## francium selenide Fr$_2$Se (Fm$\bar{3}$m), (110) facet, t$_{film}$ = 14.9 Å
PBEsol results
surface ionization energy: 3.1 eV

## tetraarsenic tetraselenide (As$_4$Se$_4$) (P2$_1$/c), (021) facet
r2SCAN+rVV10 results
surface ionization energy: 5.4 eV

## (111)-oriented cubic double perovskite Ba$_2$YBiO$_6$ surface, terminated by a half layer of Bi over BaO$_3$, from the bulk band edges
r²SCAN results
surface ionization energy: 4.9 eV

## (101)-oriented ErSF surface (P4/nmm), terminated by S over F, from the bulk band edges
r²SCAN results
remark: 4f levels left out
surface ionization energy: 6.7 eV

## (010)-oriented Sr$_4$SbBr$_5$ surface (C2/m), t$_{film}$ = 9.2 Å
GAM results
surface ionization energy: 3.7 eV

## calcium ruthenium oxide Ca$_2$Ru$_3$O$_8$ (C2/m), (110) facet, terminated by O over O and Ca, from the bulk band edges
r²SCAN results
surface ionization energy: 4.5 eV

## copper manganese tantalum oxide Cu$_3$Mn$_2$Ta$_2$O$_{12}$ (Pn$\bar{3}$), (100) facet
r2SCAN+U results
surface ionization energy: 6.3 eV

## (11$\bar{1}$)-oriented AgInTeSe surface (Cc), terminated by Ag over Se, from the bulk band edges
HSE06 results
surface ionization energy: 5.7 eV

## (010)-oriented Sr$_6$Te$_3$SeS$_2$ surface (C2/m), terminated by Sr$_2$TeS over Sr$_2$TeSe, from the bulk band edges
HSE06 results
surface ionization energy: 4.7 eV

## sulvanite-type Cu3VTe4 (P-43m), (111) surface, ending in V over 4 Te, from the bulk band edges
HSE06 results
surface ionization energy: 4.3 eV

## lithium thallium titanium chloride LiTl$_2$TiCl$_6$ (P$\bar{3}$m1), (10$\bar{1}$0) facet, t$_{film}$ = 11.9 Å
MS-PBEl results
surface ionization energy: 4.5 eV

## (001)-oriented Ba$_2$Sc$_2$(B$_2$O$_5$)(BO$_3$)$_2$ surface (C2/c), terminated by a half layer of Sc$_2$O$_2$ over O, from the bulk band edges
HSE06 results
surface ionization energy: 6.2 eV

## calcium rhodium fluoride CaRhF$_6$ (R$\bar{3}$), (0001) facet, terminated by 3 F over Rh, from the bulk band edges
r²SCAN results
surface ionization energy: 9.1 eV

## (100)-oriented BaSc$_4$Si$_5$O$_{17}$ surface (P2$_1$/m), terminated by 2 O over Sc$_2$O$_7$, from the bulk band edges
HSE06 results
surface ionization energy: 8.1 eV

## alpha-SnSe (Pnma), (100) surface, ending in Sn over Se, from the bulk band edges
HSE06 results
surface ionization energy: 4.7 eV
measured: surface ionisation energy 4.92 eV (orthorhombic (GeS-type, Pnma), (100) face, XPS secondary cut-off)

## Bi$_2$Sb$_2$STe$_5$ (P2/m), 2D form, layer count 2
sX-LDA results
surface ionization energy: 5.4 eV

## zirconium(IV) sulfide (ZrS$_2$), 2D form, in the SnS$_2$ lattice
r²SCAN results
ionization energy: 6.8 eV

## Mn$_2$O(BO$_3$) (P2$_1$/c), (11$\bar{1}$) facet, terminated by O over OB, from the bulk band edges
r2SCAN+U results
surface ionization energy: 5.2 eV

## (110)-oriented Ca$_2$InPN$_4$ surface (Pmn2$_1$)
r²SCAN results
surface ionization energy: 2.8 eV

## (100)-oriented MgGaNO surface (Pca2$_1$), t$_{film}$ = 5.6 Å
PBEsol results
surface ionization energy: 5.1 eV

## (100)-oriented Ag$_2$SnS$_2$Te surface (Cmc2$_1$), t$_{film}$ = 12.3 Å
PBEsol results
surface ionization energy: 5.3 eV

## (11$\bar{2}$0)-oriented ternary skutterudite Rh$_2$Ge$_3$Se$_3$ surface (R$\bar{3}$), terminated by Ge over Ge$_2$Se$_2$, from the bulk band edges
HSE06 results
surface ionization energy: 4.8 eV

## cadmium zinc selenide Cd$_2$ZnSe$_3$ (P31m), (10$\bar{1}$0) facet, t$_{film}$ = 18.8 Å
HISS results
surface ionization energy: 6.6 eV

## barium zirconium nitride BaZrN$_2$ (P4/nmm), (001) facet
r²SCAN results
surface ionization energy: 2.2 eV

## (0001)-oriented NiMn(SeO$_4$)$_2$ surface (P$\bar{3}$m1), terminated by O over a half layer of Mn and Se, from the bulk band edges
HSE06 results
surface ionization energy: 7.6 eV

## vanadium(V) oxide (V$_2$O$_5$) (P4/n), (001) facet
r²SCAN results
surface ionization energy: 7.9 eV